Compound & Symmetry & Case & experimental value & Method & Remark & Result \\
\hline
monoclinic Al2 K2 O10 Ti3 & C2/m, #12 & - & - & r2SCAN+rVV10 & - & bulk modulus K 95 GPa \\
orthorhombic Co1 Np1 Si1 & Pnma, #62 & - & - & r2SCAN meta-GGA & - & ΔE$_f$ -0.55 eV per atom \\
monoclinic Cl2 Zr1 & C2/m, #12 & - & Cl2 Zr1 (phase not stated): formation enthalpy -120 kcal/mol (single crystal, 298.15 K) & r2SCAN+rVV10 & - & ΔE$_f$ -1.99 eV per atom \\
CuFe2O4 & Cm & - & - & r2SCAN meta-GGA & - & volume 10.5 Å^3/atom \\
hexagonal B1 Ge3 Zr5 & P6$_3$/mcm, #193 & - & - & a learned potential, at 300 K with vibrations, on a structure that the potential relaxed and DFT didn't & - & volume at 300 K from a machine-learned potential including vibrational effects 17.80 Å^3/atom \\
B2 MgPd & - & (001) in-plane biaxial strain of +2% & - & EAM (force field) & - & energy difference ΔE with respect to the unstrained lattice -0.867 meV/atom; average in-plane normal stress (+ tensile, − compressive) -0.282 GPa \\
TiWN & P4/nmm & - & - & DFT (PBEsol) & - & lowest ω$_{opt}$(Γ) (< 0 if imaginary) 57.68 cm-1 \\
löllingite (FeAs$_2$) & - & under 10 GPa pressure & - & PET-OMAD-S (machine-learned potential) & - & average κ$_L$ at 300 K 48.57 W m⁻¹ K⁻¹; average κ$_L$ at 300 K (isotopically pure) 48.87 W m⁻¹ K⁻¹ \\
tetragonal Fe2 Mn1 Si1 & P4/mmm, #123 & - & Fe2 Mn1 Si1 (Fm-3m): volume 10.92 Å³/atom (diffraction) & r2SCAN meta-GGA & - & volume 11.6 Å^3/atom \\
orthorhombic F1 Nb3 O7 & Cmm2, #35 & - & - & r2SCAN meta-GGA & - & ΔE$_f$ -2.91 eV per atom \\
orthorhombic Ge2 Ir1 La1 Si1 & Imm2, #44 & - & - & r2SCAN meta-GGA & - & theoretical density 8.64 g/cm3; E$_{hull}$ (compound itself excluded from the hull) 4 meV/atom; cohesive energy per atom 5.51 eV per atom; total DOS at the Fermi energy 0.28 per eV per atom \\
Zr2N2Se & P63/mmc & - & - & r2SCAN+rVV10 & - & ε(0) 22.4 \\
fluorite-type SrCl$_2$ & Fm$\bar{3}$m, #225 & - & volume 28.23 Å³/atom (diffraction) & DFT-LDA & - & volume 26.2 Å^3/atom \\
monoclinic Sn1 Te4 Th1 Tl2 & P2/c, #13 & - & - & r2SCAN+rVV10 & without LO-TO splitting & ω$_{max}$(Γ) 138 cm-1 \\
monoclinic As2 Fe1 Mg1 O7 & C2, #5 & - & - & PBE+U & - & unit-cell parameter a 6.701 Å; unit-cell edge length b 8.722 Å; c 4.824 Å; lattice angle β of the conventional cell 102.9 deg \\
rhombohedral Se1 Te1 Ti1 & R3m, #160 & 2D form, number of layers: 3 & - & PBE+D3(BJ) & - & cleaving energy 0.51 J/m^2 \\
1T-CoTe$_2$ & - & - & CoTe2 (Pnnm): formation enthalpy -19.5 kcal/mol (measured at 603-723 K, corrected to 298 K with estimated heat capacity change, emf cell) & r2SCAN+rVV10 & - & ΔE$_f$ -0.17 eV per atom \\
Tl2(IO3)I & P-1 & no spin & - & r2SCAN+rVV10 & - & ΔE$_f$ -0.61 eV per atom \\
orthorhombic Al1 Li1 Na1 & Imma, #74 & - & - & r2SCAN meta-GGA & - & theoretical density 1.43 g/cm3; cohesive energy per atom 2.08 eV per atom; total DOS at the Fermi energy 0.36 per eV per atom \\
Li4ZnP2 & R-3m & - & - & a learned potential, Reuss's bound at 300 K, on a structure that the potential relaxed and DFT didn't & - & Reuss bulk modulus at 300 K from a machine-learning interatomic potential 48.8 GPa \\
orthorhombic Cs1 Hf1 Li1 O3 & Cmcm, #63 & - & - & G0W0 with spin-orbit coupling & - & calculated bandgap 6.90 eV \\
Fe2CoPt & Immm & - & - & PET-OMat-S (machine-learned potential) & - & volume 12.8 Å^3/atom \\
MgBeSe2 & P3m1 & - & - & DFT (PBEsol) & - & hole eff. mass (directional harmonic avg.) 0.529 m0; shear modulus (VRH average) 23.09 GPa; isotropic Young's modulus in the Voigt–Reuss–Hill (VRH) scheme 61.19 GPa; elastic tensor component C$_{11}$ 88.41 GPa; elastic tensor component C$_{12}$ 39.37 GPa \\
orthorhombic Ge2 Li1 O6 Sc1 & Pmn2$_1$, #31 & - & - & r2SCAN meta-GGA & - & volume 9.3 Å^3/atom \\
post-aragonite CaCO$_3$ & - & - & CaCO3 (R-3c): cohesive energy 2850 kJ/mol (standard enthalpy of atomization); CaCO3 (calcite, R-3c): density 2.71 g/cm³ (298 K) & r2SCAN+rVV10 & - & theoretical density 3.23 g/cm3; E$_{hull}$ (compound itself excluded from the hull) 131 meV/atom; cohesive energy per atom 6.05 eV per atom \\
Ni6BeSi2 & P-62m & no spin & - & r2SCAN meta-GGA & - & bulk modulus K 220 GPa \\
monoclinic Ca1 Hf2 S4 & P2/m, #10 & - & - & r2SCAN+rVV10 & - & volume 21.1 Å^3/atom \\
trigonal C3 Hf1 Ti1 W1 & P3m1, #156 & - & - & revPBE & doubtful: it includes the strain energy of another functional's geometry & ΔE$_f$ -0.61 eV per atom \\
tetragonal ordered Hf$_{0.5}$Ti$_{0.5}$Si & P4/mmm, #123 & - & - & r2SCAN meta-GGA & - & basal-plane ρλ 41.92 10⁻¹⁶ Ω m²; c-axis resistivity scaling figure of merit (ρ$_{0λ}$) 43.15 10⁻¹⁶ Ω m² \\
CaSb & Fm-3m & no spin & - & r2SCAN+rVV10 & - & volume 32.2 Å^3/atom \\
scheelite LaNbO$_4$ & - & - & - & PBE0 & - & ΔE$_f$ -3.30 eV per atom \\
orthorhombic Cu1 Hf1 Na1 S2 Se1 & Cmcm, #63 & - & - & r2SCAN meta-GGA & - & ΔE$_f$ -1.33 eV per atom \\